crystal  symmetry  system  observed  method  result
sillenite-type Bi12O20Si  -  -  -  r2SCAN, averaged at 300 K  mean hole mass 1.67 mₑ
Ba3P2Se8  #164  -  -  r2SCAN+rVV10  density 4.88 g/cm³; energy above competing phases 29 meV/atom; cohesive energy 4.01 eV/atom
BeCO3  Ama2  -  -  DFT (PBE)  volume 10.7 Å³/atom
Ga2SSe  -  isolated sheet, parallel bilayer, S-on-Se stacking  -  DFT-LDA  binding energy of the two layers 0.063 J/m²
Ge3C  P-4m2  -  -  revPBE  elastic Debye temperature 417.3 K
BaBe2Cl6  #2  -  -  r2SCAN+rVV10  energy of formation -2.12 eV/atom
AuBr3Cs  #139  using the CsAuI3 cell parameters  -  DFT (PBEsol)  hole mass (harmonic mean over directions) 0.430 m_e
LaCoO3  R-3c  -  LaCoO3 (Pm-3m): volume 11.15 Å³/atom (diffraction)  DFT (PBEsol)  volume 10.8 Å³/atom